According to r2SCAN+D3(BJ), a film, in (110) orientation, of InP (indium phosphide) (about 8 Å thick, with Bi for the outermost P) has an E_vac − E_VBM of 3.72 eV.
According to PBE+D3(BJ), a 2D sheet of tetragonal SrSbSe2F in P4/nmm, tetragonal (2 layers) has an energy of cleavage of 0.63 J m-2.
According to r2SCAN+rVV10, LiSbP2Se6 in P-31c has a calculated min. direct gap of 1.67 eV.
According to DFT-r2SCAN, tetragonal Bi2InO6 (bismuth indium oxide) in P4_2/mnm, tetragonal has an atomic volume of 14.0 Å³/atom.
According to DFT (LDA), fluorite-type PtAl2 in Fm-3m (at 4.5 GPa) has a minimum optical phonon frequency ω_min at the Γ point (imaginary modes negative) of 257.9 cm⁻¹.
At the DFT-PBEsol level, hexagonal TaC (tantalum carbide) in P-62m, hexagonal (on the lattice of TaN) shows an electronic DOS in a window of about ±0.2 eV centered on the Fermi energy of 0.645 states/eV per atom, a direction-averaged ω_p of 3.261 eV, an intraband plasma energy for polarisation parallel to the basal plane of 3.245 eV, a c-axis Drude plasma frequency of 3.292 eV, a product of resistivity and electron mean free path, averaged over directions of 10.78 10⁻¹⁶ Ω m² and a resistivity–mean free path product in the basal plane of 11.84 10⁻¹⁶ Ω m². As measured, unstrained TaC (Fm-3m) has a plasma energy of 7.9 eV (fit to optical phase data).
According to optB88-vdW, HfAl3B8 in P6/mmm (remark: doubtful: it includes the strain energy of another functional's geometry) has a formation energy per atom of -0.20 eV per atom.
At the r2SCAN+rVV10 level, monoclinic RbMnO2 (rubidium manganese oxide) in P2_1/m, monoclinic shows a mass density of 4.71 g/cm³ and a cohesive energy of the solid of 4.46 eV per atom.
According to DFT-PBE, HfTiCN in P4/mmm has a minimum optical phonon frequency ω_min at the Γ point (imaginary modes negative) of 219.7 cm⁻¹.
According to PBEsol+DMFT at 600 K with a fixed double counting, orthorhombic Sm2VRh3Si4 (samarium vanadium rhodium silicide) in C222, orthorhombic (double counting: fixed, kelvin: 600) (remark: 4f levels left out) has a spectral weight on magnetic ions normalised to the total at the poorer edge of the DMFT energy gap, assigned 0 if there is no gap or a broad band sets it of 0.0 %.
According to r2SCANh, MnO2 in Fd-3m has a largest site-resolved magnetic moment of 2.57 μB, a net magnetization of 0.00 T and a ferromagnetic stabilization energy relative to the lowest competing magnetic order of -4 meV per magnetic atom. Experimentally, MnO2 (P42/mnm) has an ordered moment of 2.34 μB (for Mn).
According to r2SCAN, static, by perturbation theory, tetragonal La4K5Si4O16F in I-4, tetragonal has a static SHG d_max (parallel polarizations) of 0.15 pm/V and a powder-averaged static SHG coefficient of 0.11 pm/V.
At the DFT-r2SCAN level, gamma-MoC shows an electronic DOS in a window of about ±0.2 eV centered on the Fermi energy of 0.198 states/eV per atom and a mean magnitude of the group velocity on the Fermi surface of 5.820 10⁵ m/s.
According to DFT-r2SCAN, rhombohedral ScAlN2 (scandium aluminum nitride) in R-3m, rhombohedral has an atomic volume of 11.4 Å³/atom.
According to DFT-PBEsol, β-cristobalite-type GeO2 in I-42d, tetragonal (remark: doubtful) has an average linear CTE at room temperature of 3.598 10⁻⁶/K and a heat-capacity-weighted average of the mode Grüneisen parameters at room temperature of 0.156. When GeO2 (amorphous) is measured, the linear thermal expansion coefficient is 7.5 10⁻⁶/K and the Grüneisen parameter is 0.2 (293 K).
At the DFT-r2SCAN level, Li4Mn5O9 in P1 shows a formation energy per atom of -2.13 eV per atom.